chalcopyrite CuTlSe2: calculated and measured properties

Entropy at 300 K
- experiment: 180 J/(mol K) (standard entropy, at 298 K, by electromotive force measurements)
- experiment: 176.1 J/(mol K) (standard entropy, 298 K, EMF with Cu4RbCl3I2 solid electrolyte)
- calculated, PBEsol: 171.5 J/(K mol CuTlSe2)
- calculated, PET-OMAD-S (machine-learned potential): 172.6 J/(K mol CuTlSe2)

Lattice constant c
- experiment: 11.65 Å (chalcopyrite, 298 K, low-temperature form)
- calculated, PBE0: 11.88 Å
- calculated, vdW-DF2: 12.46 Å
- calculated, r2SCAN+D3: 11.77 Å
- calculated, PBEsol: 11.78 Å
- calculated, r2SCANh: 11.84 Å
- calculated, r2SCAN0: 11.81 Å
- calculated, revPBE: 12.15 Å
- calculated, LAK: 12.11 Å
- calculated, r2SCAN+D4: 11.79 Å
- calculated, revTPSS: 11.87 Å
- calculated, PBE: 12.02 Å
- calculated, LDA: 11.62 Å
- calculated, r2SCAN: 11.85 Å
- calculated, HSE06: 11.91 Å

Volume
- experiment: 24.81 Å³/atom (diffraction)
- calculated, RPBE: 27.9 Å³/atom
- calculated, PBE0: 25.68 Å³/atom
- calculated, PBEsol: 25.16 Å³/atom
- calculated, PBE+U: 26.66 Å³/atom
- calculated, revPBE+D3: 25.26 Å³/atom
- calculated, r2SCAN: 25.7 Å³/atom
- calculated, vdW-DF3-opt2: 25.97 Å³/atom
- calculated, HSE06: 25.77 Å³/atom
- calculated, HSEsol: 24.76 Å³/atom
- calculated, B3LYP: 27.34 Å³/atom
- calculated, r2SCAN-L: 26.23 Å³/atom
- calculated, PBE: 26.71 Å³/atom
- calculated, SCAN: 25.37 Å³/atom
- calculated, LDA: 24.25 Å³/atom

Density
- experiment: 7.11 g/cm³ (chalcopyrite, low-temperature form)
- calculated, PBE: 6.615 g/cm³
- calculated, r2SCAN: 6.88 g/cm³
- calculated, PBEsol: 7.024 g/cm³
- calculated, r2SCAN+rVV10: 7 g/cm³

Lattice constant a
- experiment: 5.844 Å (chalcopyrite, L.T., 298 K)
- experiment: 5.83 Å (chalcopyrite, 300 K)
- calculated, PBEsol: 5.846 Å
- calculated, revPBE: 6.024 Å
- calculated, r2SCAN-L: 5.93 Å
- calculated, PBE0: 5.88 Å
- calculated, OFR2: 5.847 Å
- calculated, LDA: 5.778 Å
- calculated, vdW-DF3-opt2: 5.908 Å
- calculated, r2SCAN+rVV10: 5.857 Å
- calculated, vdW-DF-cx: 5.876 Å
- calculated, rev-vdW-DF2: 5.921 Å
- calculated, HSE06: 5.883 Å
- calculated, r2SCAN+D4: 5.866 Å
- calculated, PBE: 5.963 Å
- calculated, r2SCANh: 5.864 Å

Formation energy
- experiment: -97.22 kJ/mol, or -0.2519 eV/atom (formation enthalpy, 298 K, EMF with liquid electrolyte)
- experiment: -97.91 kJ/mol, or -0.2537 eV/atom (formation enthalpy, 298 K, EMF)
- experiment: -98 kJ/mol, or -0.254 eV per atom (formation enthalpy, at 298 K, by electromotive force measurements)
- experiment: -97.2 kJ/mol, or -0.252 eV/atom (formation enthalpy, 298 K, EMF)
- calculated, r2SCAN: -0.303 eV/atom
- calculated, LDA: -0.192 eV/atom
- calculated, HSE06: -0.328 eV/atom
- calculated, PBEsol: -0.207 eV/atom
- calculated, r2SCAN-L: -0.269 eV/atom
- calculated, PBE0: -0.336 eV/atom
- calculated, MACE-MPA-0 (machine-learned potential): -0.239 eV/atom
- calculated, r2SCAN+SOC: -0.296 eV/atom
- calculated, HSE06, corrected for spin-orbit coupling: -0.323 eV/atom
- calculated, r2SCAN+D3: -0.276 eV/atom
- calculated, rVV10: -0.19 eV/atom
- calculated, SCAN: -0.235 eV/atom
- calculated, PBE: -0.232 eV/atom
- calculated, r2SCAN0: -0.396 eV/atom